DFT results

When Rb3MnH5 (I4/mcm) is calculated with r²SCAN, the ΔHf is -0.24 eV/atom.

When ordered TiSe1.5S0.5 (Pm) is calculated with r2SCAN+rVV10, the resistivity–mean free path product along the worst axis is 431 ×10⁻¹⁶ Ω m².

We ran r2SCAN+SOC on TiNiRhPd (Pmmm) and found that its spin-only magnetisation is 0.14 T.

We ran r2SCAN+U on NpAmO3 (Pnma) and found that its magnetic moment at the Np site is 2.81 μB and its magnetic moment at the Am site is 5.97 μB.

When ScAlN2 (R-3m) (-0.8% uniaxial strain along [11-20]) is calculated with PBEsol, the V/N is 9.7 Å³/atom.

We ran r²SCAN on the (001) surface of Ca2Rh2Ga3Sn (Cm) (ending in Ga over CaRh) and found that its work function Φ is 4.17 eV.

We ran r²SCAN on Ti5Ge3 (P6_3/mcm) and found that its ΔHf is -0.75 eV/atom. Experiment gives it a formation enthalpy of -558.4 kJ/mol (powder, 298 K, Knudsen effusion mass spectrometry).

We ran r²SCAN on the (110) surface of Cd3ZnO4 (Pmn21) (ending in ZnO over CdO) and found that its direction-averaged surface stress (tensile positive) is -0.6 N/m.

We ran r²SCAN on Mg2SnGeN4 (Pc) and found that its elastic shear modulus is 78 GPa and its E is 198 GPa.

We ran r2SCAN+rVV10 on germanium monoxide (Pbcm) and found that its Ge-site Vzz is -19.8 ×10²¹ V/m², its (Vxx − Vyy)/Vzz at the Ge site is 0.67, its Ge quadrupolar coupling constant CQ (absolute value) is 93.9 MHz, its highest NQR transition frequency for Ge is 15.1 MHz, its O-site Vzz is 5.81 ×10²¹ V/m² and its (Vxx − Vyy)/Vzz at the O site is 0.28.

When TaRh (P2_1/m) is calculated with r²SCAN, the V/N is 15.8 Å³/atom.

When PaI2Br2 (Pbam) is calculated with r2SCAN+rVV10, the electron effective mass m* is 13.00 m_e.

We ran r2SCAN with HSE06 band edges on the point defect V_{Be} in ordered BeSnAs1.5P0.5 (C2) (at the defect's most favorable μ limit) (remark: further charges may be stable) and found that its defect formation energy E^f for a mid-gap Fermi level is 1.72 eV.

When ScWF6 (R-3) (evaluated at temperature T = 300 K) is calculated with r2SCAN+U, the phonon frequency below which 50% of the heat is carried is 52 cm-1 and the phonon frequency below which 90% of the heat is carried is 161 cm-1.

We ran r2SCAN+U on ZnV3O7 (Pnma) and found that its D_calc is 4.09 g/cm^3 and its formation energy with respect to competing phases is 40 meV per atom.

When Fe2CoNi9 (P4/mmm) is calculated with r²SCAN, the ΔHf is -0.08 eV/atom.

We ran r²SCAN on a (010) slab of La3SbO3 (C2/m) (terminated by La3SbO3 over La3SbO3) and found that its ESS − EV (filled surface states) is 0.25 eV, its depth of empty surface states below the conduction band minimum is 0.52 eV and its direction-averaged surface stress (tensile positive) is 0.0 N/m.

We ran r²SCAN on LaNi2Rh3 (P6/mmm) and found that its number of 4d electrons per rhodium atom in filled states is 8.3 and its occupied Rh 4d band centre relative to EF is -2.58 eV.

We ran PBEsol on a (10-10) slab of AuBi (P6_3/mmc) (11.9 Å thin film) and found that its surface energy γ is 0.55 J/m^2.

When wurtzite indium phosphide (+2.25% shear, axes [0001] and [1-100]) is calculated with HSE06, the calculated Eg^dir is 1.440 eV, the directionally averaged hole effective mass (harmonic mean) is 0.219 m_e, the strain-induced change in total energy is 1.206 meV per atom and the shearing stress (τ) is 0.668 GPa. As measured, InP (P63mc) has a band gap of 1.42 eV (nanostructure, 300 K, photoluminescence) and a hole mass of 0.25 m_e (nanostructure, in the basal plane, magneto-photoluminescence up to 29 T).

When KLaTi2O6 (C2/m) (-2% [010] uniaxial strain) is calculated with HSE06, the calculated Eg^dir is 5.120 eV.

When TbNi2B2 (C2/c) is calculated with r²SCAN, the elastic stiffness C11 is 320 GPa, the elastic stiffness C12 is 121 GPa, the elastic stiffness C13 is 97.2 GPa, the elastic stiffness C22 is 214 GPa, the elastic stiffness C23 is 158 GPa and the elastic stiffness C33 is 291 GPa.

When Ba8IrPt2Au (Cmmm) is calculated with r²SCAN, the plasma frequency ωp is 1.65 eV, the root mean square (RMS) electron velocity on the Fermi surface is 3.63 ×10⁵ m/s, the lowest free-carrier plasma energy is 1.49 eV and the maximum plasma frequency is 1.74 eV.

When SrSnGeO5 (C2/c) (evaluated at temperature T = 300 K) is calculated with r²SCAN, the median heat-carrier MFP is 18 nm, the thermal-conductivity-weighted median phonon group velocity is 3.0 km/s and the median lifetime of heat-carrying phonons is 5.3 ps.